{"compound": "ZrCo2Sn", "space_group": "I4/mmm, #139", "method": "hybrid DFT (HSE06)", "volume [Å^3/atom]": 15.6, "lab value": "ZrCo2Sn (Fm-3m): volume 15.13 Å³/atom (diffraction)"}
{"compound": "TaMnAl", "space_group": "Cmcm, #63", "system": "(100) slab", "method": "DFT (r2SCAN)", "E_surf [J m⁻²]": 2.27}
{"compound": "TaCr2 on ZnO(0001)", "method": "DFT (r2SCAN)", "interfacial energy [J m⁻²]": -2.10}
{"compound": "K6Fe2O5", "space_group": "Cm", "system": "+1.6% uniaxial strain along [001]", "method": "DFT-PBEsol", "magnetic moment per atom [μ_B/atom]": 0.00}
{"compound": "La5Ni2As", "space_group": "Pna21, #33", "method": "DFT (r2SCAN)", "volume [Å^3/atom]": 27.3}
{"compound": "Er2Mo2C3", "space_group": "C2/m, #12", "method": "DFT (r2SCAN)", "volume [Å^3/atom]": 14.4, "lab value": "volume 14.35 Å³/atom (diffraction)"}
{"compound": "La2C", "space_group": "R-3m, #166", "method": "r2SCAN+rVV10", "layer thickness between outermost atomic planes [Å]": 2.88, "relaxation strain of the exfoliated layer [%]": -1.1, "interlayer distance in the bulk crystal [Å]": 6.92, "nearest atom-pair distance across the interlayer gap [Å]": 4.56}
{"compound": "K2ZnO2", "space_group": "Ibam", "method": "DFT (r2SCAN)", "maximum polar LO phonon wavenumber [cm-1]": 485}
{"compound": "CsAg2AsO4", "space_group": "I-42m, #121", "method": "DFT (r2SCAN)", "average Bader volume per Cs atom [Å^3]": 28.6, "average Bader volume per Ag atom [Å^3]": 20.4, "average Bader volume per As atom [Å^3]": 8.0, "average Bader volume per O atom [Å^3]": 14.3}
{"compound": "Cu3In2(PO4)4", "space_group": "P21/c, #14", "system": "temperature: 600 K", "method": "DFT (r2SCAN)", "κ_lat (a axis) [W/mK]": 2.1, "κ_ph ∥ b [W/mK]": 2.6, "lattice thermal conductivity along the c axis [W/mK]": 2.2}
{"compound": "Ba2MgB6O12", "space_group": "R-3, #148", "system": "V_Ba center", "method": "r2SCAN with HSE06 band edges", "no-phonon line energy for electron trapping by the defect in charge state -1 [eV]": 4.71, "relaxation energy for electron capture in charge state -1 [eV]": 1.30, "average phonon energy ⟨ħω⟩ for electron trapping at a defect of charge -1 [meV]": 115, "classical electron capture barrier for charge state -1 [eV]": 2.22, "emission peak energy for radiative electron capture in charge state -1 [eV]": 3.41, "300 K emission peak width (FWHM) for capture of a CBM electron by the -1 charge state [eV]": 0.92}
{"compound": "BiMg2VO6", "space_group": "Pnma", "method": "DFT (r2SCAN)", "volume [Å^3/atom]": 13.2}
{"compound": "La3BiS6", "space_group": "Cmc21, #36", "method": "r2SCAN+rVV10 shifted to the HSE06 gap", "static refractive index n(0)": 2.61, "optical permittivity ε_opt": 6.81, "n(589 nm)": 2.86, "long-wavelength Δn": 0.192, "Δn at 589 nm": 0.280, "E_onset (direct absorption, α = 1/μm) [eV]": 2.59}
{"compound": "TiTeO4", "space_group": "Pnna, #52", "method": "r2SCANh", "calculated direct gap E_g^dir [eV]": 3.79, "density [g/cm³]": 5.01}
{"compound": "AuBSe2", "space_group": "I-42d, #122", "method": "r2SCAN+rVV10", "calculated band gap [eV]": 0.96}
{"compound": "C5H8N4OS", "space_group": "P21/c, #14", "method": "r2SCAN+rVV10", "calculated band gap [eV]": 3.64}
{"compound": "TiCo2Sn", "space_group": "P4/mmm", "system": "+1% biaxial strain in the (001) plane", "method": "hybrid DFT (HSE06)", "remark": "doubtful", "density of states within about 0.2 eV of the Fermi energy [states/eV per atom]": 0.145, "spin polarisation of the electronic states near the Fermi level [%]": 56.87, "maximum atom-resolved spin moment [μ_B]": 1.552, "lab value": "unstrained TiCo2Sn (Fm-3m): ordered moment 1.03 μB (for Co, Moment per Co)"}
{"compound": "TaMnFeGe", "space_group": "F-43m, #216", "method": "hybrid DFT (HSE06)", "calculated band gap [eV]": 1.30}
{"compound": "K2RaAm2O7", "space_group": "I4/mmm", "method": "DFT (r2SCAN)", "energy above the convex hull [meV per atom]": 0.0, "cohesive energy per atom [eV per atom]": 4.82, "density [g/cm³]": 7.27, "E_form (SOC) [eV per atom]": -2.620}
{"compound": "La3NiIn5", "space_group": "P-62m, #189", "method": "DFT (r2SCAN)", "single-crystal elastic constant C11 [GPa]": 95.2, "single-crystal elastic constant C12 [GPa]": 42.5, "single-crystal elastic constant C13 [GPa]": 42.9, "single-crystal elastic constant C33 [GPa]": 97.3, "single-crystal elastic constant C44 [GPa]": 52.2}
{"compound": "LuOBr", "system": "sheet", "method": "r2SCAN+D4", "E_form [eV per atom]": -3.26}
{"compound": "Y4GaSn", "space_group": "C2/c", "system": "119Sn Mössbauer spectrum", "method": "DFT (r2SCAN)", "Sn isomer shift relative to CaSnO3 or SnO2 [mm/s]": 1.78, "ΔE_Q(Sn) [mm/s]": -1.03, "V_zz at the Sn nucleus [×10²¹ V/m²]": 12.4}
{"compound": "WMo3Te2Se6", "space_group": "P3m1", "method": "r2SCAN+rVV10", "shear modulus G [GPa]": 34.5, "Young modulus [GPa]": 83.5, "Poisson ratio": 0.21, "density [g/cm³]": 7.62, "bulk modulus [GPa]": 37.7, "universal anisotropy factor A_U": 3.5}
{"compound": "AsS2", "space_group": "C2/m, #12", "system": "uniaxial strain ε = -1% along [010]", "method": "vdW-DF-C09", "calculated minimum direct band gap [eV]": 1.364}